Simulation summary

Task: estimate the r2SCAN with HSE06 band edges result for a vacant silicon site in Zn2Si2AsP3 (C2, #5) (remark: further charges may be stable).
Answer: unpaired electrons (charge +2) 0.00, unpaired electrons (charge +1) 1, unpaired electrons (charge 0) 0.00 and unpaired electrons (charge -3) 1

Task: estimate the r2SCAN with HSE06 band edges result for a vacant neodymium site in NdPS (Pnma, #62) (growth environment most conducive to this defect, lattice site 4c (0.02, 0.25, 0.15)) (remark: further charges may be stable).
Answer: formation energy with Fermi level at valence band top (charge -1) 3.17 eV, formation energy with Fermi level at valence band top (charge -2) 3.94 eV and formation energy with Fermi level at valence band top (charge -3) 4.90 eV

Task: estimate the r2SCAN+SOC result for sodium cuprate(III) (C2/m, #12) (remark: The undoped crystal's own electrons and holes change the coefficient by 10 μV/K or more up to 10¹⁸ per cm³ at 600 K and up to 10¹⁹ at 900 K, and the second set's often at heavier doping and lower temperature too. Those values, of which some even have their sign reversed, hang on the gap, and on giving electrons and holes the same relaxation time. r2SCAN usually makes a gap too narrow. HSE06 gives these bands a gap of 2.52 eV).
Answer: undoped Seebeck coefficient (600 K) -413 μV/K and undoped Seebeck coefficient (900 K) -284 μV/K

Task: estimate the r²SCAN result for EuTiO3 (Pm-3m).
Answer: interband ε2 (0.5 eV) 22, interband ε2 (0.75 eV) 14, interband ε2 (1 eV) 6.4, interband ε2 (1.25 eV) 3.0, interband ε2 (1.5 eV) 2.1 and interband ε2 (2 eV) 1.5

Q: What does MS1 give for Cs3Ga3Sb2AsH3 (R3) (remark: doubtful)?
A: The hole mass (harmonic mean over directions) is 0.123 m_e.

Task: estimate the r2SCAN+D4 result for orthorhombic zinc monoantimonide (Pbca, #61).
Answer: bulk modulus 58 GPa
Measurements on it find a bulk modulus of 54.75 GPa (single crystal, 300 K, Hill average of ultrasonic elastic constants).

Task: estimate the r²SCAN result for ZrLa2CaO6 (R-3, #148).
Answer: elastic Debye temperature 430.1 K

Task: estimate the r²SCAN result for ZnIrLa2C (P4/mmm, #123).
Answer: colour CIELAB (L*) 79, colour CIELAB (a*) 0.00, colour CIELAB (b*) 9 and colour CIELAB (C*) 9

Task: estimate the r²SCAN result for Sc12PdIn3 (P4/mmm).
Answer: plasma frequency 1.88 eV, rms Fermi velocity 1.95 ×10⁵ m/s, resistivity times mean free path 30.4 ×10⁻¹⁶ Ω m², lowest plasma frequency 1.75 eV, highest plasma frequency 2.11 eV and resistivity times mean free path along best axis 26.8 ×10⁻¹⁶ Ω m²

Task: estimate the r2SCAN+rVV10 and r2SCAN result for Al2SeS2 (I41md).
Answer: strongest infrared line 370 cm-1, strongest infrared line's intensity 1083 km/mol, total infrared intensity 1954 km/mol and highest polar longitudinal frequency 528 cm-1

Q: What does r2SCAN+rVV10 give for PbBa3Br8 (I4/mmm, #139)?
A: The formation energy is -2.15 eV/atom.

Task: estimate the r2SCAN+rVV10 result for a-InSeS (atomic ratio In:Se:S = 8:61:31) (remark: a learned potential made the glass).
Answer: density 3.80 g/cm³